Calculated properties

We ran r2SCAN meta-GGA on Ra3AlN3 (space group P6_3/m) and found that its average volume per atom is 26 Å3/atom.
We ran r2SCAN meta-GGA on BaSrAuSi3 (space group Fmmm) and found that its ΔHf is -0.7 eV atom⁻¹.
When MgIn2O4 (space group P4122) (at 300 K) is calculated with r2SCAN meta-GGA, the median phonon mean free path for heat conduction is 240 nm, the median group velocity vg of the heat carriers is 3.3 km/s and the thermal-conductivity-weighted median phonon lifetime is 50 ps.
When SrZnSnSe4 (space group Ama2) is calculated with r²SCAN+rVV10, the mean Bader charge on strontium atoms is 1.56 e, the mean Bader charge on zinc atoms is 0.81 e, the mean Bader charge on tin atoms is 1.28 e and the mean Bader charge on selenium atoms is -0.91 e.
We ran r²SCAN+rVV10 on glassy Te72In16P12 (remark: a learned potential made the glass) and found that its mass per unit volume is 5.47 g/cc.
When Na3AgS2 (space group Ibam) is calculated with r2SCAN meta-GGA, the average volume per atom is 23 Å3/atom. As measured, it has a volume of 23.06 Å³/atom (diffraction).
When NiRhAl2 (space group P3m1) is calculated with GGA-PBEsol, the compression modulus is 151 GPa.
When a neutral V-on-Pt antisite (site 5 of 5) in VMoPt14 (space group P4/mmm) (32-atom cell, from the pure elements) is calculated with r2SCAN meta-GGA, the formation enthalpy is -1.5 eV.
We ran r2SCAN meta-GGA on BaMg2AgGe (space group I4mm) and found that its 4p-projected electron count per Ge site in the occupied bands is 4.3 and its occupied Ge 4p band center relative to the Fermi level is -1.78 eV.
When TbErSe2Br2 (space group Pmm2) is calculated with HSE06 hybrid DFT (remark: 4f levels left out), the calculated VBM–CBM gap is 3.1 eV.
We ran r2SCAN meta-GGA on the (10-11) surface of PdPt3Cu2 (space group P-3m1) (outermost layer 3 Pt, subsurface PdCu2 and, on the other side, outermost layer PdCu2, subsurface 3 Pt) and found that its mean E_surf is 2.04 J/m2 and its isotropic part of the mean tensile surface stress is 1.5 N/m.
When BaSrO2 (space group R-3m) is calculated with r2SCAN meta-GGA, the average linear CTE at 1000 K is 14.8 ppm/K.
We ran r²SCAN+rVV10 on monoclinic Al2O3 (100) on LiBr (110) and found that its work of separation per unit area is 0.35 J/m2, its minimum interfacial distance is 2.88 Å and its interface dipole barrier is 0.30 eV.
We ran HSE06 with spin–orbit coupling on GaAs0.3125Sb0.6875/In0.375Al0.625As, strained to InP (001) and found that its CBO (second layer relative to the first layer) is 0.076 eV, its VBO (first layer relative to the second layer) is 0.883 eV, its calculated band gap Eg of the first layer is 0.652 eV and its calculated band gap Eg of the second layer is 1.611 eV.
When K5InBr6 (space group C2/m) is calculated with r²SCAN+rVV10, the EFG tensor eigenvalue Vzz for In is -0.034 ×10²¹ V/m², the EFG asymmetry parameter η at the In site is 0.54, the absolute value of the nuclear quadrupole coupling constant of indium is 0.639 MHz and the maximum indium nuclear quadrupole resonance (NQR) frequency is 0.104 MHz.
We ran r2SCAN meta-GGA on PdPt2Al2 (space group P4/mbm) and found that its CIELAB lightness L* is 78, its a* coordinate in CIELAB color space is 0.00, its yellowness (b*) is 2 and its colour coordinate C* (CIELAB) is 2.
When La4BiAs2Te (space group Cmmm) is calculated with r2SCAN meta-GGA, the DOS within ~0.4 eV of EF is 0.306 states/eV per atom and the energy relative to the P2/m ordering is 66.68 meV per atom.
When Pb3SeTe2 (space group Immm) is calculated with r2SCAN meta-GGA, the lattice parameter a is 4.532 Å, the b-axis length is 6.435 Å and the cell length c is 13.61 Å.
We ran r2SCAN meta-GGA on Ca2RhIn8 (space group P4/mmm) and found that its Im ε_inter at ħω = 0.5 eV is 83, its Im ε_inter at ħω = 0.75 eV is 82, its Im ε_inter at ħω = 1 eV is 60, its Im ε_inter at ħω = 1.25 eV is 45, its Im ε_inter at ħω = 1.5 eV is 41 and its Im ε_inter at ħω = 2 eV is 23.
We ran GGA-PBEsol on Nb3Co2Cu (space group P-3m1) (+2% uniaxial strain along [11-20], other dimensions held) and found that its lowest q = 0 optical phonon frequency ν_opt (minus sign if imaginary) is 105.5 cm-1.
We ran r2SCAN meta-GGA on rutile NbO2 (space group P4_2/mnm) and found that its tensile modulus is 268 GPa.
When WPt6Ag (space group P4/mmm) is calculated with r2SCAN meta-GGA, the elastic shear modulus is 87.1 GPa, the tensile modulus is 234 GPa, the negative ratio of transverse to axial strain is 0.34, the theoretical density is 19.7 g/cc, the bulk modulus is 251 GPa and the elastic anisotropy index Aᵁ is 0.34.
We ran r2SCAN meta-GGA on SrAu3In6 (space group P2_1/m) and found that its Fermi-level DOS projected onto Sr 4d orbitals (per eV per Sr atom) is 0.41, its Fermi-level DOS projected onto Au 5d orbitals (per eV per Au atom) is 0.081, its Fermi-level DOS projected onto In 5s orbitals (per eV per In atom) is 0.096 and its Fermi-level DOS projected onto In 5p orbitals (per eV per In atom) is 0.41.
When Bi2HfF11 (space group Ibam) is calculated with r2SCAN meta-GGA, the DOS(EF) (with SOC) is 0.22 per eV per atom.
When YZrP2 (space group R-3m) is calculated with r2SCAN meta-GGA, the EFG tensor eigenvalue Vzz for Y is 0.58 ×10²¹ V/m², the EFG asymmetry parameter η at the Y site is 0.00, the EFG tensor eigenvalue Vzz for Zr is -1.48 ×10²¹ V/m², the EFG asymmetry parameter η at the Zr site is 0.00, the absolute value of the nuclear quadrupole coupling constant of zirconium is 6.30 MHz and the maximum zirconium nuclear quadrupole resonance (NQR) frequency is 1.89 MHz.
We ran r2SCAN meta-GGA on RbSc(SeO3)2 (space group P6_3mc) and found that its position of the strongest Raman peak is 714 cm-1, its Raman peak area percent (strongest line) is 18, its Raman efficiency dS/dΩ of the most intense line is 110 ×10⁻⁹ per cm per sr, its combined scattering efficiency of all Raman-active modes is 650 ×10⁻⁹ per cm per sr and its ⟨ε∞⟩ is 3.12.
We ran r²SCAN+rVV10 on C10H12Cl2N2Si (space group C2/c) and found that its minimum hydrogen–carbon bond distance d_min is 1.08 Å, its minimum nitrogen–carbon bond distance d_min is 1.34 Å, its minimum hydrogen–silicon bond distance d_min is 1.49 Å and its minimum silicon–chlorine bond distance d_min is 2.29 Å.
When TlY(SeO4)2 (space group P-3m1) is calculated with r2SCAN meta-GGA, the me* is 0.62 m_0.
We ran r²SCAN shifted to the HSE06 gap on AgCuAl2S4 (space group I-42m) and found that its calculated onset–gap separation (E_onset − E_gap) is 0.08 eV, its E_onset (direct absorption, α = 10/μm) is 4.28 eV, its α_dir(589 nm) is 0.00 per μm and its ideal solar cell efficiency η (thickness L = 0.5 μm, direct absorption) is 8.5 %.
When PbZn3SeTe3 (space group Pmm2) is calculated with GGA-PBEsol, the me* is 0.23 m_0.
When rhombohedral KNbO3 (space group R3m) is calculated with r2SCAN meta-GGA, the C11 is 235 GPa, the C12 is 88.7 GPa, the C13 is 62.3 GPa, the C33 is 232 GPa, the C44 is 32.1 GPa and the C14 is -35.2 GPa.
We ran r²SCAN+rVV10 on P42/mnm TiO2(110) on Pnnm RuP2(010) and found that its work of separation per unit area is 0.755 J/m2, its minimum interfacial distance is 1.60 Å and its interface dipole barrier is -0.0155 eV.